Calculated properties

r2SCAN meta-GGA run on Ba2Sr3InAl5 (space group #187) finished: bulk modulus B0 = 31 GPa
r2SCAN+rVV10 run on ThSe2I2 (space group #12) finished: minimum Se–Se interatomic distance = 2.36 Å, minimum thorium–selenium bond distance d_min = 2.97 Å, minimum thorium–iodine bond distance d_min = 3.16 Å
r2SCAN meta-GGA run on In2O3 (space group #148) finished: min. optical phonon freq. at Γ (imag. as negative) = 112.0 cm^-1, average ε∞ = 4.251, direction-averaged n(0) = 2.062 [experimental value: In2O3 (Ia-3): electronic permittivity 3.95, refractive index 2.043 (single crystal, at 800 nm)]
PET-OMAD-S (machine-learned potential) run on BeCu (space group #221) finished: average volume per atom = 9.5 Å^3/atom [experimental value: volume 9.82 Å³/atom (diffraction)]
G₀W₀@HSE06 run on monoclinic AgO, start: HSE06 finished: minimum direct energy gap Eg from HSE06-based G₀W₀ = 1.24 eV, G0W0 offset of the lowest direct gap above the band gap (HSE06 starting point) = 0.26 eV
r2SCAN meta-GGA run on Rh3Se2 (space group C2/c) finished: CIE 1976 lightness = 80, CIELAB red-green coordinate a* = -1, b* (CIELAB color) = -1, chroma in the CIE L*a*b* colour space = 1
r2SCAN meta-GGA run on WCrNiIr (space group Pmmm) finished: bulk resistivity times mean free path along the axis where the product is largest = 11.7 ×10⁻¹⁶ Ω m², charge-current spin polarization Pj = -17 %
MACE-MPA-0 (machine-learned potential) run on RbBa2AgBr6 (space group #146) finished: E_form = -1.85 eV per atom
r2SCAN meta-GGA run on rock-salt TiN (space group Fm-3m), dilute Ga solute (remark: it replaces Ti) finished: solution energy E_sol at solute saturation = 1.75 eV, misfit volume ΔV = 0.4 Å³ per solute atom
r2SCAN meta-GGA run on Ge, Bi_Ge-S_Ge complex finished: E_bind ((Bi_Ge-S_Ge)^{•} formed from Bi_Ge^{•} + S_Ge^{×}, > 0 is attractive) = 1.15 eV
r2SCAN meta-GGA run on brannerite-type ZnV2O6 finished: elastic stiffness C46 = -9.4 GPa
r2SCAN meta-GGA run on Mg2SnGe2O8 (space group C2/m) finished: theoretical E_gap = 3.46 eV
r2SCAN + spin-orbit coupling run on Ge2SiO6 (space group #15), electrons as charge carriers finished: (S²σ/τ)_max at T = 300 K = 2.9 ×10¹⁰ W/(m K² s), (S²σ/τ)_max at T = 600 K = 8.1 ×10¹⁰ W/(m K² s), (S²σ/τ)_max at T = 900 K = 14 ×10¹⁰ W/(m K² s)
r2SCAN+rVV10 run on Rb2ZnP2Se6 (space group #2) finished: VBM-referenced center of mass of the occupied Se 4p partial DOS = -2.02 eV
r2SCAN meta-GGA run on La3YPt4 (space group #2) finished: N(EF) = 0.68 per eV per atom
r2SCAN+U run on Rb2PuF7 (space group #15) finished: μ0M = 0.22 T
r2SCAN+rVV10 run on ordered GeTe0.75S0.25 (space group #12) finished: bulk modulus B0 = 28 GPa
r2SCAN shifted to the HSE06 gap run on CaMg2Ti2O7 (space group Imm2) finished: optical absorption edge at 1 μm⁻¹ (direct transitions only) = 4.89 eV, theoretical absorption edge offset above Eg = 0.94 eV, optical absorption edge at 10 μm⁻¹ (direct transitions only) = 4.99 eV, direct contribution to the absorption coefficient at 589 nm = 0.00 per μm, maximum theoretical PV efficiency for a 0.5-micrometer-thick absorber (direct absorption only) = 0.0 %
r2SCAN meta-GGA run on CsNH2SO3 (space group #62) finished: energy above the hull (EAH) = 86 meV per atom, cohesive energy Ec = 3.93 eV per atom, ρ = 3.16 g cm⁻³
r2SCAN+rVV10 run on a-Si0.76Ga0.24O1.88 (remark: a learned potential made the glass) finished: mass density = 2.727 g cm⁻³, E-modulus = 65.014 GPa, average number of nearest neighbors per cation = 3.995, bond length (mean) = 1.665 Å, ΔEf = -2.739 eV per atom
Meep, on PBEsol run on A15 Nb3Sn (space group Pm-3n), gap: HSE06, wavelength: 193, period: 100, width: 30, height: 150 finished: WGP ER (λ = 193 nm) = 20.7 dB, transmittance of the wire-grid polariser at a wavelength of 193 nm = 33 %
r2SCAN meta-GGA run on Ag3ZnAl4 (space group #71) finished: magnitude of the Al quadrupole coupling constant = 3.66 MHz, highest zero-field quadrupole resonance frequency of the Al nuclei = 1.08 MHz
r2SCAN meta-GGA run on LaYPd4Si4 (space group #123) finished: Bader volume averaged over La sites = 20.4 Å³, Bader volume averaged over Y sites = 15.3 Å³, Bader volume averaged over Pd sites = 19.1 Å³, Bader volume averaged over Si sites = 16.1 Å³
r2SCAN+rVV10 run on Rb3Sc3US8 (space group R-3m) finished: effective mass of electrons = 8.60 m₀